Simulation summary

Q: What does r2SCAN give for CaGeSi in R3m?
A: The average volume per atom is 23.1 Å³/atom.

Q: What does HSE06+D3 give for InAlCl6 in C2 (-0.5% biaxial strain in the (001) plane)?
A: The average volume per atom is 25.2 Å³/atom.

Q: What does PET-MAD-S 1.6 (machine-learned potential) give for Be2CuInS4 in I-42m?
A: The average volume per atom is 17.5 Å³/atom.

Task: estimate the r2SCAN result for antiperovskite PtMn3N.
Answer: average volume per atom 12.7 Å³/atom
In the lab, it shows a volume of 12.53 Å³/atom (diffraction).

Q: What does r²SCAN+rVV10 give for HgSn3SbAs in P21/m?
A: The average volume per atom is 26.4 Å³/atom.

Q: What does PBEsol give for Ge4SiC in P3m1 (at 15 GPa)?
A: The average volume per atom is 15.8 Å³/atom.

Q: What does r2SCAN give for Sc6Mg5Al in Cmmm?
A: The average volume per atom is 22.5 Å³/atom.

Task: estimate the r²SCAN+rVV10 result for K3ICl2 in P-3m1.
Answer: average volume per atom 34.2 Å³/atom

Task: estimate the r2SCAN result for NaCuGaF6 in P-31c.
Answer: average volume per atom 12.5 Å³/atom

Task: estimate the CHGNet 0.3.0+D3(BJ) (machine-learned potential) result for double perovskite RuLuBa2O6.
Answer: average volume per atom 14.3 Å³/atom
Experiment gives it a volume of 14.15 Å³/atom (diffraction).

Task: estimate the PBEsol result for Zn3S2Se in P63mc (at 2 GPa).
Answer: average volume per atom 19.7 Å³/atom

Task: estimate the HSE06 result for InWO4 in C2/m.
Answer: average volume per atom 11.9 Å³/atom

Task: estimate the PET-OMat-S (machine-learned potential) result for CoV in P4/nmm.
Answer: average volume per atom 12.0 Å³/atom

Task: estimate the r²SCAN+rVV10 result for Np2AgK3S6 in C2/m.
Answer: average volume per atom 25.5 Å³/atom

Task: estimate the r2SCAN result for HB3O5 in P21.
Answer: average volume per atom 7.1 Å³/atom

Task: estimate the GFN1-xTB (tight binding) result for Si7C in Pm.
Answer: average volume per atom 18.9 Å³/atom

Q: What does r2SCAN give for Mn3B4 in Immm?
A: The average volume per atom is 8.2 Å³/atom.
When it is measured, the volume is 8.24 Å³/atom (diffraction).

Q: What does r²SCAN+rVV10 give for Sn3SbAs in R-3m?
A: The average volume per atom is 29.1 Å³/atom.

Q: What does PBEsol give for InMg2SbN4 in Pmn21?
A: The average volume per atom is 13.9 Å³/atom.

Q: What does r2SCAN give for Al6Ag6WMoTi2 in Fmmm?
A: The average volume per atom is 16.2 Å³/atom.

Q: What does r2SCAN give for NbLuGe4 in Amm2?
A: The average volume per atom is 18.1 Å³/atom.

Q: What does r2SCAN give for KYbC2O6 in C2/c?
A: The average volume per atom is 12.7 Å³/atom.

Q: What does r2SCAN give for Ag5ZnGa6 in C2/m?
A: The average volume per atom is 16.9 Å³/atom.

Task: estimate the r²SCAN+rVV10 result for CdOI2 in P21/c.
Answer: average volume per atom 28.3 Å³/atom